| Crystal | Symmetry | Case | Functional | Remark | Result | expt. |
|---|---|---|---|---|---|---|
| Sr3AlGe2 | Pnma | - | r2SCAN | - | electric field gradient (EFG) Vzz at aluminum nuclei 0.73 ×10²¹ V/m²; asymmetry parameter η of the Al EFG tensor 0.07; magnitude of CQ(Al) 2.58 MHz; highest-frequency Al NQR line 0.774 MHz | - |
| Mn12Si5 | R32 | - | r2SCAN | - | atomic volume 13.2 Å3/atom | - |
| 1T-titanium(IV) telluride | P-3m1 | - | HSEsol | - | calculated bandgap energy 0.00 eV | band gap 0 eV (metallic, no gap) |
| trithallium phosphate | P6_3 | - | r2SCAN | - | constant-volume specific heat (Cv, 298 K) 0.220 kJ/(kg K) | - |
| HoY4N5 | I4/mmm | - | r2SCAN | 4f levels left out | energy above the convex hull 1 meV per atom; density 6.72 g cm⁻³ | - |
| P-3m1 CaZn2As2(0001) on Pca21 HfO2(100) | - | - | r2SCAN+rVV10 with HSE06 band edges | - | VBO (CaZn2As2 relative to HfO2) 4.60 eV; CBO (CaZn2As2 relative to HfO2) -0.23 eV | - |
| non-crystalline Zr18.18Al18.18O63.64 (at.%) | - | interstitial Ag | HSE06 | this method failed its lab check; a learned potential made the glass | SD of the (+2/+1) level above EV over sites 0.12 eV; SD of the (+1/0) level above EV over sites 0.29 eV; SD of the (0/-1) level above EV over sites 0.55 eV; SD of the (+1/-1) level above EV over sites 0.28 eV | - |
| Mn2RuSn | I-4m2 | - | r2SCAN | - | electron spin polarisation at εF -76 % | - |
| Rh(001) on Ca-ended CaSnO3(010) (orthorhombic perovskite structure) | - | - | r2SCAN+rVV10 | this method failed a lab check: a work of adhesion's change between two substrates | work of separation 1.29 J/m²; work of adhesion Wad (at most 2γ_metal) 1.29 J/m²; contact angle (CA) 126 deg | - |
| Cd3ZnSTe3 | R3m | +3% (11-20) biaxial strain, out-of-plane dimension fixed | r2SCAN | - | softest optical mode frequency at q = 0 (negative if unstable) 27.34 cm^-1 | - |
| SrMnZrN3 | - | (110) film, about 9 Å thick (on the ordered crystal's own axes), with Pb for the outermost Sr | HISS | - | highest spin moment of any atom 3.007 Bohr magnetons | - |
| LaAl(BO3)2 | R-3 | - | r2SCAN | - | stiffness matrix element C15 -33.1 GPa | - |